Computed values

Calculations on CaAuZn2Ge (#107) with vdW-DF-cx yield a volume of 19 Å³/atom. With r2SCAN+U+rVV10, we obtain for diamminenickel(II) chloride (#12) a volume of 10 Å³/atom. Calculations on MgGa2Te4 (#111) with PBEsol yield a volume of 31 Å³/atom. Calculations on 4H-germanium carbide (#186) (uniaxial [0001] strain of -3%) with MACE-MPA-0 (machine-learned potential) yield a volume of 12 Å³/atom. With r2SCAN+rVV10, we obtain for Rb5LiBi2 (#194) a volume of 47 Å³/atom. With r2SCAN, we obtain for CaC6 (#194) a volume of 10 Å³/atom. Measurements on unstrained V2B3 (Cmcm) find a volume of 8.41 Å³/atom (diffraction). Calculations on V2B3 (#63) (uniaxial [100] strain of +2%) with PBEsol yield a volume of 8 Å³/atom. Calculations on PbTi(BO3)2 (#148) with r2SCAN yield a volume of 11 Å³/atom. Calculations on potassium hexachlorotungstate(V) (#15) with r2SCAN+U+rVV10 yield a volume of 26 Å³/atom. Measurements on unstrained C6H2Cl2O4 (P21/c) find a volume of 12.31 Å³/atom (100 K, diffraction). With rVV10, we obtain for C6H2Cl2O4 (#14) ((001) in-plane biaxial strain of +1%) (remark: doubtful: the cell isn't fully relaxed) a volume of 12 Å³/atom. With r2SCAN+rVV10, we obtain for Rb6Zn4Sn5S17 (#119) a volume of 29 Å³/atom. Calculations on Be3WMo2N6 (P3m1) with r2SCAN yield a volume of 9 Å³/atom.